DFT results

ordered Hf₀.₂₅Zr₀.₂₅Ti₀.₅O₂ (space group No. 21), +2% biaxial strain in the (100) plane by GGA-PBEsol → theoretical direct band gap 2.272 eV
MoSi2-type OsAl₂, -1.6% biaxial strain in the (001) plane by HSE06+D3(BJ)+SOC → theoretical direct band gap 2.059 eV
cinnabar-type HgSe (101̄0), 6.1 Å film by GGA-PBEsol → theoretical direct band gap 0.755 eV [experiment: bulk HgSe (F-43m): band gap 0.0 eV (zero-gap material)]
YScO3 (space group P63/mmc), +3% biaxial strain in the (0001) plane by HSE → theoretical direct band gap 4.854 eV
ZrSiO₄ (space group No. 216), at 1.5 GPa by GW (G0W0 from LDA) → theoretical direct band gap 7.290 eV
Cd₂ZnCl₆ (space group No. 12), +1.6% biaxial strain in the (010) plane, other dimensions held by HSE06@PBE → theoretical direct band gap 5.000 eV
CuAu-ordered Ga₀.₅Al₀.₅N (space group No. 115) by GGA-PBEsol → theoretical direct band gap 2.799 eV
NaNCO (space group R3m), +1.5% biaxial strain in the (0001) plane by HSE06@PBE → theoretical direct band gap 6.104 eV
delafossite AgRhO₂ (space group No. 166) by rSCAN → theoretical direct band gap 1.087 eV
ordered Hf₀.₅Zr₀.₅O₂ (space group No. 65) by GGA-PBEsol → theoretical direct band gap 3.661 eV
half-Heusler TiNiSn, at 5 GPa by GW (G0W0 from PBE) → theoretical direct band gap 1.681 eV
SrMg2N2 (space group P-3m1), +1.6% uniaxial strain along [11-20] by HSE06@PBE → theoretical direct band gap 2.907 eV
ordered Ga₀.₇₅Al₀.₂₅As (space group No. 156), +3.6% uniaxial strain along [0001] by r2SCAN+D3(BJ) → theoretical direct band gap 0.863 eV [experiment: Ga0.75Al0.25As (alloy, F-43m): band gap 1.81 eV (film, 300 K, direct, reflectivity)]
InScN2 (space group P-4m2) by GW (G0W0 from PBE) → theoretical direct band gap 2.721 eV
GaAl₂As₃ (space group No. 156) by PBE+D3(BJ) → theoretical direct band gap 1.117 eV
w-BN (space group No. 186), +2% biaxial strain in the (10-10) plane by PW91 → theoretical direct band gap 7.969 eV [experiment: BN (hexagonal (layered), P63/mmc): smallest direct gap 6.42 eV (film, 300 K, photocurrent excitation spectroscopy)]
ordered Ga₀.₅Al₀.₅Sb (space group No. 115) by GGA-PBEsol → theoretical direct band gap 0.489 eV
rocksalt BaTe (space group No. 225) by revPBE → theoretical direct band gap 1.990 eV
brucite MgH2O2 (space group P-3m1) by HSE06@PBE → theoretical direct band gap 6.504 eV
Na₂Si₂O₅ (space group No. 123), +1% biaxial strain in the (100) plane, other dimensions held by HSEsol → theoretical direct band gap 4.207 eV
2H-AgCoO₂ by r2SCAN0 → theoretical direct band gap 4.953 eV
ordered Hg₀.₈Zn₀.₂Te (100) (space group No. 44), 4.5 Å film by optB88-vdW → theoretical direct band gap 1.842 eV
PtPdTe₂Se₂ (space group No. 6), two-dimensional (2D) nanosheet, 1 layer by vdW-DF-cx → theoretical direct band gap 0.882 eV
CdCSe₃ (space group No. 167) by GGA-PBE → theoretical direct band gap 0.573 eV
β-cristobalite SiO2 (space group I-42d), -1% uniaxial strain along [001] by r²SCAN → theoretical direct band gap 6.389 eV [experiment: unstrained SiO2 (P42/mnm): optical gap 8.75 eV (single crystal, 290 K, optical absorption threshold)]
LaScO₃ (space group No. 187) by HSE03 → theoretical direct band gap 3.108 eV [experiment: LaScO3 (Pnma): band gap 6.0 eV (onset of optical conductivity)]
calcite-type CdCO₃, at 3 GPa by PBE0@PBE → theoretical direct band gap 6.434 eV
AlSb, at 6 GPa by DFT-LDA → theoretical direct band gap 2.229 eV [experiment: AlSb (F-43m) at ambient pressure: smallest direct gap 2.32 eV]
anti-CdCl2-type Cs₂O (112̄0), 18.6 Å film by HSE06@PBE → theoretical direct band gap 2.180 eV [experiment: bulk Cs2O (R-3m): smallest direct gap 2.2 eV (powder, 4.2 K, optical absorption)]
moschelite (HgI) (space group No. 139) by r2SCAN+D3(BJ) → theoretical direct band gap 2.187 eV
marcasite-type FeSe₂, -1.2% biaxial strain in the (100) plane by GGA-PBEsol → theoretical direct band gap 0.892 eV
MgO, +2% biaxial strain in the (111) plane by SCAN → theoretical direct band gap 5.175 eV [experiment: unstrained MgO (NaCl type, Fm-3m): band gap 8.0 eV]